First-principles data

Calculations on ordered Hg<sub>0.5</sub>Cd<sub>0.5</sub>Te (Pnma, orthorhombic) (T/K = 300) with r²SCAN+rVV10 yield a 50% quantile of the κ<sub>L</sub>-weighted phonon frequency distribution for a 100 nm grain size of 20 1/cm and a 90% quantile of the κ<sub>L</sub>-weighted phonon frequency distribution for a 100 nm grain size of 49 1/cm.
Calculations on K<sub>3</sub>Bi<sub>3</sub>TeS<sub>2</sub>Se<sub>3</sub> (Cm, monoclinic) with DFT (r2SCAN) yield a mean nearest-neighbour (NN) distance of sulfur for a coordination number of 6 of 3.089 Å and a mean nearest-neighbour (NN) distance of tellurium for a coordination number of 6 of 3.239 Å.
With DFT (r2SCAN), we obtain for Ba2Cu(PO4)2 (C2/m) (at 300 K) a frequency at 50% cumulative lattice thermal conductivity of 50 1/cm and a frequency at 90% cumulative lattice thermal conductivity of 161 1/cm.
With DFT (r2SCAN), we obtain for Ni4B3 (C2/c) (slab: large) a r2SCAN-calculated nitrogen adsorption energy ΔE_N of -0.68 eV.
Calculations on BaPdPtAs<sub>2</sub> (I4/mmm, tetragonal) with DFT (r2SCAN) (remark: metallic, and in good metals electrons carry most of the heat) yield a bulk-to-shear modulus ratio of 2.30, a speed of sound (longitudinal) of 4.01 km s⁻¹, a transverse sound velocity of 2.10 km s⁻¹, a Debye sound velocity v<sub>D</sub> of 2.35 km s⁻¹, a θ<sub>Debye</sub> of 253 K and a minimum lattice thermal conductivity κ<sub>min</sub> of 0.60 W m-1 K-1.
Calculations on Nb<sub>2</sub>CoCu (I4/mmm, tetragonal) with hybrid DFT (HSE06) yield a DOS within ~0.2 eV of E<sub>F</sub> of 0.704 states/eV per atom.
With DFT (r2SCAN), we obtain for AgZn<sub>2</sub>In<sub>2</sub> (P4/mbm, tetragonal) a nearest-neighbour spacing d(Zn–Zn) of 2.56 Å, a closest Ag–Zn contact distance of 2.69 Å and a closest Zn–In contact distance of 2.82 Å.
With DFT (r2SCAN), we obtain for substitutional Al at the SiO<sub>2</sub>/Si(001) interface, Si site, dimer model (1.69 × 10¹⁴ atoms per square centimeter) (remark: energies inside the insulator are largely the cost of charging the slab; an idealized interface; this method failed its lab check) a ΔE vs. main interface site (Si site, Si interior) of 1.04 eV, an energy for Si-site substitution in the sixth atomic plane of Si with respect to the main interfacial site of 1.02 eV, a solute energy relative to the main interface site (Si site, third atomic layer on the Si side) of 0.94 eV, an energy change on moving the impurity from the main interface site to a substitutional site in the first silicon atomic layer of 0.00 eV and an energy change on moving the impurity from the main interface site to the Si site in the bulk of SiO<sub>2</sub> of 1.90 eV.
With DFT (r2SCAN), we obtain for BaTiV2O8 (P-3m1) a frequency ω of the strongest infrared-active mode of 715 1/cm, a maximum IR mode intensity of 9635 km/mol, a total infrared intensity of 21640 km/mol and an ω<sub>LO</sub>,max of 985 1/cm.
With DFT-PBEsol, we obtain for CaMgTi<sub>4</sub>O<sub>8</sub> (Amm2, orthorhombic) a DOS within ~0.4 eV of E<sub>F</sub> of 0.415 states/eV per atom.
With DFT (r2SCAN), we obtain for YZr<sub>2</sub>Nb (P4/mmm, tetragonal) an electric field gradient (EFG) V<sub>zz</sub> at niobium nuclei of 5.23 ×10²¹ V/m², a quadrupole asymmetry parameter for niobium of 0.00, a magnitude of e²qQ/h at the Nb site of 40.5 MHz and a highest Nb NQR frequency of 6.75 MHz.
Calculations on RbSrCaO<sub>6</sub>I (R3, rhombohedral) (under an applied pressure of 5 GPa) with PBEsol0 yield a theoretical E<sub>gap</sub> of 5.91 eV.
With DFT (r2SCAN), we obtain for the (110) face of magnesium chromate (MgCrO<sub>4</sub>) (C2/m, monoclinic) (outermost layer O, subsurface O and Mg, from the bulk band edges) a valence band maximum below the vacuum level of 7.30 eV.
Calculations on a cadmium vacancy defect (Vac<sub>Cd</sub>) in TlCd(NO<sub>2</sub>)<sub>3</sub> (R3, rhombohedral) with r²SCAN with HSE06 band edges (remark: further charges may be stable) yield an E(-1/-2) - E<sub>VBM</sub> of 2.02 eV and an E<sub>CBM</sub> - E(-1/-2) of 1.84 eV.
Calculations on TaRh<sub>5</sub>In<sub>4</sub> (P4/mmm, tetragonal) with DFT (r2SCAN) yield a bulk modulus B<sub>0</sub> of 167 GPa.
With r²SCAN with HSE06 band edges, we obtain for fluorine substituting for oxygen (F<sub>O</sub>) in magnesium metasilicate (MgSiO<sub>3</sub>) (Pbca, orthorhombic) (Wyckoff 8c, x = 0.19, y = 0.57, z = 0.98, in the chemical potential limit that most favors the defect) a ΔH<sub>f</sub> (E<sub>F</sub> = E<sub>VBM</sub> + E<sub>g</sub>/2) of 0.54 eV.
Calculations on Cs<sub>2</sub>MgH<sub>4</sub> (I4/mmm, tetragonal) ((100) in-plane biaxial strain of -2.4%) with DFT (r2SCAN) yield an atomic volume of 18.9 Å^3/atom. As measured, unstrained Cs2MgH4 (Pnma) has a volume of 23.59 Å³/atom (diffraction).
Calculations on Au<sub>3</sub>NbSe<sub>3</sub>Te (R3m, rhombohedral) with PBEsol+DMFT yield a max. long-lived d moment (PM state) of 0.027 Bohr magnetons and a maximum short-time (τ = 0) d-shell moment of 1.704 Bohr magnetons.
Calculations on ferropseudobrookite (iron dititanate) (transition: Néel) with HSE06 fit to orders, Monte Carlo yield a T_N (HSE06, fit to magnetic configurations) of 17 K. Experimentally, it has a Néel temperature of 41.8 K (with Fe and Ti partly mixed on their sites, by muon-spin rotation, on single crystals).
With DFT (r2SCAN), we obtain for Y<sub>2</sub>Rh<sub>3</sub>Ir<sub>3</sub>B<sub>4</sub> (P2/m, monoclinic) an unscreened Drude plasma frequency ħω_p of 4.44 eV, a minimum principal-axis bare plasma energy ħω_p,min of 2.82 eV, a lowest plasmon energy ħω_pl of 15.95 eV, a solar-weighted absorptance of an optically thick sample of 41 %, a VLT (10 nm film) of 26 % and a width of the hyperbolic region of 0.00 eV.
Calculations on CrV<sub>3</sub>O<sub>10</sub> (P-4m2, tetragonal) with r²SCAN+U+rVV10 yield an electric field gradient (EFG) V<sub>zz</sub> at chromium nuclei of 1.75 ×10²¹ V/m², a quadrupole asymmetry parameter for chromium of 0.00, a magnitude of e²qQ/h at the Cr site of 6.33 MHz and a highest Cr NQR frequency of 3.17 MHz.
Calculations on ZnMo2O4 (Fd-3m) with r²SCAN+U and HSE06 yield a frequency ω of the strongest infrared-active mode of 441 1/cm, a maximum IR mode intensity of 3070 km/mol, a total infrared intensity of 4248 km/mol and an ω<sub>LO</sub>,max of 625 1/cm.
Calculations on bismuth bromide (BiBr<sub>3</sub>) (C2/m, monoclinic) ((001) in-plane biaxial strain of +1%) with r²SCAN+rVV10 yield a lowest q = 0 optical phonon frequency ν<sub>opt</sub> (minus sign if imaginary) of 33.09 1/cm.
With DFT (r2SCAN), we obtain for TiO2(B) (C2/m) an electron Fröhlich parameter α<sub>e</sub> of 2.88, a stabilisation energy of the electron polaron of 287 meV, an e⁻ polaron eff. mass of 4.9 m0, a hole Fröhlich coupling constant of 4.46 and an averaged LO-phonon energy E<sub>LO</sub> of 96 meV.